At the r2SCAN level, SrMg$_2$Ti$_2$O$_7$ (strontium magnesium titanium oxide) (Imm2) shows a formation energy of -3.25 eV per atom.

At the HSEsol level, Sr$_3$LuGaO$_6$ (strontium lutetium gallium oxide) (R$\bar{3}$c) shows a formation energy of -2.93 eV per atom.

At the r2SCAN level, AgCuPS$_4$ (I$\bar{4}$) shows a formation energy of -0.26 eV per atom.

According to PET-OMat-S (machine-learned potential), intermetallic ZrPd (P4/nmm) has a formation energy of -0.59 eV per atom. In experiments on ZrPd (Cm), the formation enthalpy is -122.6 kJ/mol (high-temperature mixing calorimetry at 1400 K).

According to r2SCAN, Nd$_2$WO$_6$ (neodymium tungsten oxide) (C2/c) has a formation energy of -3.23 eV per atom. In the lab, it shows a formation enthalpy of -2831 kJ/mol.

At the r2SCAN level, La$_2$RuAgC (lanthanum ruthenium silver carbide) (P4/mmm) shows a formation energy of -0.32 eV per atom.

At the r2SCAN+U level, InUCl$_6$ (indium uranium chloride) (R$\bar{3}$) shows a formation energy of -1.66 eV per atom.

According to r2SCAN+rVV10, Rb$_2$NbSCl$_5$ (I4mm) has a formation energy of -1.89 eV per atom.

According to r2SCAN, NaBiF₄ (I4₁/amd) has a formation energy of -2.75 eV per atom.

At the r2SCAN level, TiNF (P2$_1$/c) (spin polarization neglected) shows a formation energy of -2.46 eV per atom.

At the r2SCAN level, Ca$_2$Ge$_3$O$_8$ (C2/m) shows a formation energy of -2.36 eV per atom.

At the HSE06 level, PbZn$_3$Se$_3$Te (P3m1) (remark: doubtful: it includes the strain energy of another functional's geometry) shows a formation energy of -0.64 eV per atom.